DFT results

Y3Si2 (space group R-3m) was studied in LDA (VWN), where its calculated energy band gap equals 0.00 eV.
Within r2SCAN, Zr2PS (space group R3m) is found to have an unscreened Drude plasma energy of 4.24 eV, an unscreened plasma energy (minimum over polarisation directions) of 4.00 eV, a lowest-energy plasmon of 19.42 eV, a quasi-static Q_LSPR (−ε1/ε2) at 633 nm of 0.34, an absorptance averaged over the solar spectrum in the opaque limit of 43 % and a light transmittance τv of a 10 nm layer of 33 %.
The (021) surface of Al4Na3KS6 (space group C2/m) was studied in r2SCAN+rVV10, where its surface energy equals 0.62 J/m².
Within r2SCAN, Pd4Ti2HfSb4 (space group I-42m) is found to have an antimony 5s occupation number per atom of 1.6, a VBM-referenced center of mass of the occupied Sb 5s partial DOS of -9.64 eV, an antimony 5p occupation number per atom of 3.7 and a VBM-referenced center of mass of the occupied Sb 5p partial DOS of -2.97 eV.
La4MnSi3O13 (space group P63) was studied in r2SCAN+U, where its ω_max equals 1016 cm^-1, its mean phonon frequency equals 394 cm^-1, its θD (from mean phonon frequency) equals 756 K, its maximum phonon gap width Δω_max equals 277 cm^-1, its zero-point vibrational energy (ZPVE) equals 73.3 meV atom⁻¹ and its specific heat at constant volume at 298 K equals 0.425 J g⁻¹ K⁻¹.
GaTi4SiC2 (space group P-6m2) was studied in r2SCAN, where its elastic constant C11 equals 324 GPa, its elastic constant C12 equals 75.2 GPa, its elastic constant C13 equals 85.9 GPa, its elastic constant C33 equals 317 GPa and its elastic constant C44 equals 131 GPa.
Zr6ZnMgO2 (space group Fm-3m) was studied in BEEF-vdW, where its heat of formation equals -1.05 eV atom⁻¹.
An O atom occupying a Sb lattice site (O(Sb)) in chalcopyrite CdSiSb2 was studied in r2SCAN+rVV10 with HSE06 band edges, where its 0–0 transition energy for hole capture starting from charge state -3 equals 0.64 eV, its reorganization energy for hole capture by the q = -3 defect equals 0.18 eV, its vertical emission energy for radiative hole capture by the -3 state equals 0.47 eV and its emission linewidth at 300 K for hole capture by the -3 charge state equals 0.23 eV.
V2TiTe6 (space group P-1) was studied in r2SCAN+rVV10, where its log-log slope of magnetic moment versus volume equals 0.34 and its bulk modulus equals 27.7 GPa.
PbPdBaSi2 (space group I4mm) was studied in r2SCAN, where its mass per unit volume equals 7.195 g cm⁻³, its average nearest-neighbor distance ⟨dNN⟩ equals 2.754 Å, its lattice constant a equals 4.662 Å, its c lattice constant equals 10.77 Å and its average nearest-neighbor distance at the 5-coordinate Pb site equals 2.868 Å.
Within r2SCAN, rubidium calcium fluoride (space group Pm-3m) is found to have a calculated energy band gap of 7.44 eV. In experiments on it, the band gap is 10.9 eV.
Interstitial O in Hf2ON2 (space group P1) (in the growth that favours it most) was studied in r2SCAN with HSE06 band edges (remark: further charges may be stable), where its defect formation energy ΔHD,q (q = -2, EF = EV) equals 5.46 eV.
AlGd3O6 (space group Cmc2_1) was studied in r2SCAN, where its O rms displacement from equilibrium along a, ⟨u_a²⟩^(1/2), at 298 K equals 0.081 Å, its r.m.s. amplitude of vibration of oxygen parallel to the b axis at 298 K equals 0.078 Å and its root mean square atomic displacement (O, ∥ c, 298 K) equals 0.075 Å.
Within r2SCAN, Au2Pd5Mg2 (space group C2/m) is found to have a mean Bader atomic volume of magnesium of 5.5 Å³, a mean Bader atomic volume of palladium of 17.6 Å³ and a mean Bader atomic volume of gold of 21.5 Å³.
hafnium yttrium zirconium aluminum oxide glass (Hf0.31Y0.29Zr0.26Al0.14O1.785) was studied in r2SCAN+rVV10 (remark: a learned potential made the glass; this method failed its lab check; its conductivities tend to be low), where its κ at 300 K in the Allen-Feldman model equals 0.883 W/m·K and its Dth at 300 K equals 0.359 mm²/s.
ZnCuCsS2 (space group Cmme) was studied in r2SCAN+rVV10, where its formation energy relative to the convex hull equals 6 meV atom⁻¹, its cohesive energy equals 3.50 eV atom⁻¹ and its mass per unit volume equals 4.51 g cm⁻³. Experimentally, ZnCuCsS2 (phase not stated) has a density of 4.78 g/cm³ (calculated from X-ray cell).
Within PET-OMAD-S (machine-learned potential), Zn2AuZr (space group Fm-3m) is found to have an aggregate compressional wave velocity VP of 4.128 km s⁻¹, a vt (polycrystal) of 1.985 km s⁻¹ and a θD^el of 263.4 K.
C24H36CoN2O8 (space group P1) was studied in r2SCAN+rVV10 shifted to the HSE06 gap, where its long-wavelength limit of the optical refractive index n∞ equals 1.57, its electronic contribution to the dielectric constant equals 2.48, its refractive index at 589 nm equals 1.59, its birefringence in the long-wavelength limit equals 0.057, its birefringence at a wavelength of 589 nm equals 0.061 and its Abbe value equals 63.
Within isotropic Eliashberg theory in r2SCAN, Sc4AsS3 (space group I4/mmm) is found to have an isotropic Eliashberg Tc (r2SCAN, SOC-corrected where applicable) of 1.6 K.
In4PAsSb2 (space group R3m) (at 1.5 GPa) was studied in LDA, where its volume equals 29.1 Å3/atom.
Within r2SCAN, Pt12GaSn3 (space group P4/mmm) is found to have a density of states at the Fermi energy including spin-orbit interaction of 0.43 per eV per atom.
Within r2SCAN + SOC, holes in InGa2N3 (space group Cmc21) is found to have a thermoelectric power at 900 K and a carrier density of 1e+18 cm⁻³ of 763 uV/K, a thermoelectric power at 900 K and a carrier density of 1e+19 cm⁻³ of 566 uV/K, a thermoelectric power at 900 K and a carrier density of 1e+20 cm⁻³ of 369 uV/K and a thermoelectric power at 900 K and a carrier density of 1e+21 cm⁻³ of 181 uV/K.
Within HSE06 + SOC, hole-type charge carriers in dilithium 4,4'-biphenyldicarboxylate (C14H8Li2O4) (remark: The holes are so heavy that they may hop rather than move in bands, which the calculation assumes) is found to have a thermoelectric power at 600 K and a carrier density of 1e+18 cm⁻³ of 748 uV/K, a thermoelectric power at 600 K and a carrier density of 1e+19 cm⁻³ of 550 uV/K, a thermoelectric power at 600 K and a carrier density of 1e+20 cm⁻³ of 351 uV/K and a thermoelectric power at 600 K and a carrier density of 1e+21 cm⁻³ of 148 uV/K.
The (110) surface of cadmium silicon arsenide (space group P-42c) was studied in r2SCAN+rVV10, where its surface energy equals 0.68 J/m².